Computed values

Q: What does DFT (r2SCAN) give for V5GaGe2 [I4/mcm]?
A: The E above hull is 0.0 meV/atom, the E_coh per atom is 4.65 eV/atom, the DOS(EF) is 0.85 per eV per atom, the γ_band is 15.92 mJ/(mol K²) and the crystallographic density Dx is 7.00 g cm⁻³.

Task: estimate the r2SCAN, harmonic result for MgNiGe [Pnma].
Answer: upper-to-lower edge frequency ratio of the lowest phonon band gap (r2SCAN, 1 if no gap) 1, zero-point vibrational energy (ZPVE) from the r2SCAN meta-GGA 34.7 meV/atom and vibrational contribution to the entropy at 298 K using the r²SCAN functional 91.2 J/(mol K)

Q: What does DFT (r2SCAN) give for Ag2Se [P212121]?
A: The frequency of the lowest Γ-point optical mode (negative values denote imaginary frequencies) is 28.51 cm-1, the direction-averaged CLTE at 300 K is 17.36 10⁻⁶/K, the Grüneisen γ(300 K) is 1.642, the Cp at 300 K is 75.21 J/(mol K) and the third-law entropy at 298.15 K is 148.41 J/(mol K).
As measured, Ag2Se (P212121) has a linear thermal expansion coefficient of 35.4 10⁻⁶/K (α, orthorhombic, 298 K), a heat capacity of 83.68 J/(mol K) (298 K) and a standard entropy of 150.78 J/(mol K).

Q: What does PBEsol+DMFT give for CuW2Ta [Fm-3m]?
A: The Sommerfeld parameter γ is 6.932 mJ/(mol K²).

Q: What does DFT (r2SCAN) give for Y2B3C2 [Cmmm]?
A: The constant-volume heat capacity (Cv, 50 K) is 11.9 J/(mol K), the constant-volume heat capacity (Cv, 100 K) is 42.0 J/(mol K), the constant-volume heat capacity (Cv, 200 K) is 91.0 J/(mol K), the constant-volume heat capacity (Cv, 298 K) is 119.0 J/(mol K), the constant-volume heat capacity (Cv, 600 K) is 152.6 J/(mol K) and the constant-volume heat capacity (Cv, 1000 K) is 165.2 J/(mol K).

Task: estimate the DFT (r2SCAN) result for V6CP2 [C2/m].
Answer: E above hull 3 meV/atom, E_coh per atom 5.48 eV/atom, DOS(EF) 0.52 per eV per atom, γ_band 11.07 mJ/(mol K²) and crystallographic density Dx 5.90 g cm⁻³

Q: What does DFT (r2SCAN) give for Au2PtCa8 [C2/m]?
A: The E above hull is 50 meV/atom, the E_coh per atom is 3.20 eV/atom, the DOS(EF) is 0.64 per eV per atom, the γ_band is 16.6 mJ/(mol K²), the crystallographic density Dx is 4.01 g cm⁻³ and the E_form (SOC) is -0.547 eV/atom.

Task: estimate the r2SCAN+rVV10 result for amorphous 59.2SiO2-18.3B2O3-22.5TiO2 (mol%) (remark: a learned potential made the glass).
Answer: vibrational entropy at 300 K 1.78 k_B per atom and E_ZPE 106 meV/atom

Task: estimate the r2SCAN+rVV10 result for CdHg2Se3 [Cc].
Answer: constant-volume heat capacity (Cv, 50 K) 76.2 J/(mol K), constant-volume heat capacity (Cv, 100 K) 117.6 J/(mol K), constant-volume heat capacity (Cv, 200 K) 139.8 J/(mol K), constant-volume heat capacity (Cv, 298 K) 145.2 J/(mol K), constant-volume heat capacity (Cv, 600 K) 148.8 J/(mol K) and constant-volume heat capacity (Cv, 1000 K) 149.4 J/(mol K)

Q: What does r2SCAN+U give for jarosite-type KFe3Se2O14H6?
A: The lattice vibrational entropy at 50 K is 29 J/(mol K), the lattice vibrational entropy at 100 K is 107 J/(mol K), the lattice vibrational entropy at 200 K is 276 J/(mol K), the lattice vibrational entropy at 298 K is 424 J/(mol K), the lattice vibrational entropy at 600 K is 759 J/(mol K) and the lattice vibrational entropy at 1000 K is 1043 J/(mol K).

Task: estimate the DFT (r2SCAN) result for AgPdSrBa [F-43m].
Answer: E above hull 82 meV/atom, E_coh per atom 3.06 eV/atom, DOS(EF) 0.56 per eV per atom, γ_band 5.28 mJ/(mol K²) and crystallographic density Dx 6.20 g cm⁻³

Q: What does a learned potential, harmonic, on a structure that the potential relaxed and DFT didn't give for BeNi11Ge4 [I41/amd] (element: Be)?
A: The ω_upper/ω_lower of the lowest phonon gap (MLIP, 1 if none) is 1.08, the zero-point vibrational energy (ZPVE) from a machine-learning interatomic potential is 38.0 meV/atom, the vibrational entropy at 298 K by a learned potential is 450 J/(mol K), the centroid of the Be partial VDOS from a machine-learned force field (MLFF) is 357 cm-1 and the MLIP-predicted per-axis RMS thermal displacement of Be atoms at 298 K is 0.096 Å.

Q: What does PBEsol with the coupling to phonons give for Sn4As3 [R-3m]?
A: The linear specific heat coefficient is 7.18 mJ/(mol K²).
Experimentally, it has a Sommerfeld coefficient of 6.657 mJ/(mol K²) (in a structure assigned to a non-centrosymmetric group, from 0.37 to 2 K, by heat capacity, on a single crystal).

Task: estimate the DFT (r2SCAN) result for crystalline Ni13In9.
Answer: volume change on formation from the elements -14.6 %, formation enthalpy -268 kJ/mol and energy above the convex hull of competing phases 119 kJ/mol

Q: What does DFT (r2SCAN) give for Al4ZnZr5 [P4/mmm]?
A: The E above hull is 75 meV/atom, the E_coh per atom is 4.87 eV/atom, the DOS(EF) is 0.76 per eV per atom, the γ_band is 17.9 mJ/(mol K²) and the crystallographic density Dx is 5.49 g cm⁻³.

Q: What does DFT (r2SCAN) give for Ru7Ba2O18 [P-1]?
A: The lattice vibrational entropy at 50 K is 32 J/(mol K), the lattice vibrational entropy at 100 K is 119 J/(mol K), the lattice vibrational entropy at 200 K is 319 J/(mol K), the lattice vibrational entropy at 298 K is 500 J/(mol K), the lattice vibrational entropy at 600 K is 902 J/(mol K) and the lattice vibrational entropy at 1000 K is 1228 J/(mol K).

Task: estimate the PBEsol+DMFT result for TiTa2Sr3O9 [P-3m1] (-2.4% axial strain in the [11-20] direction).
Answer: Sommerfeld parameter γ 11.90 mJ/(mol K²)

Q: What does r2SCAN+rVV10, quasi-harmonic to first order, at constant pressure, with the electrons' part, if any give for cubic gallium antimonide (GaSb)?
A: The CP (r²SCAN, T = 300 K) is 47.6 J/(mol K).
Measurements on it find a heat capacity of 11.6 cal/(mol K) (298 K, calorimetry).

Task: estimate the DFT (r2SCAN) result for MgNb2Rh3 [P4/mmm].
Answer: E above hull 43 meV/atom, E_coh per atom 5.63 eV/atom, DOS(EF) 0.81 per eV per atom, γ_band 11.52 mJ/(mol K²) and crystallographic density Dx 9.30 g cm⁻³

Task: estimate the DFT (r2SCAN) result for CuSrO2 [Cmcm].
Answer: lattice vibrational entropy at 50 K 6.0 J/(mol K), lattice vibrational entropy at 100 K 25.2 J/(mol K), lattice vibrational entropy at 200 K 64.4 J/(mol K), lattice vibrational entropy at 298 K 95.6 J/(mol K), lattice vibrational entropy at 600 K 158.8 J/(mol K) and lattice vibrational entropy at 1000 K 208.4 J/(mol K)

Q: What does DFT (r2SCAN) give for CrBaN2 [Cmce]?
A: The E above hull is 29 meV/atom, the E_coh per atom is 4.75 eV/atom, the DOS(EF) is 0.19 per eV per atom, the γ_band is 1.76 mJ/(mol K²) and the crystallographic density Dx is 5.56 g cm⁻³.

Q: What does DFT (r2SCAN) give for Au2Ag2Mg7 [Imm2]?
A: The E above hull is 25 meV/atom, the E_coh per atom is 2.58 eV/atom, the DOS(EF) is 0.30 per eV per atom, the γ_band is 7.7 mJ/(mol K²), the crystallographic density Dx is 6.17 g cm⁻³ and the E_form (SOC) is -0.361 eV/atom.

Q: What does PBEsol+DMFT at 600 K with a fixed double counting give for CuCo6Y12 [Im-3]?
A: The magnetic-ion character at the poorer band edge in DMFT, set to 0 if gapless or if a wide band determines the gap is 0.00 % and the electronic heat capacity coefficient by DMFT is 44.8 mJ/(mol K²).

Task: estimate the DFT (r2SCAN) result for ErB2C2 [P4/mbm].
Answer: E above hull 0.0 meV/atom, DOS(EF) 0.17 per eV per atom, γ_band 1.95 mJ/(mol K²) and crystallographic density Dx 7.14 g cm⁻³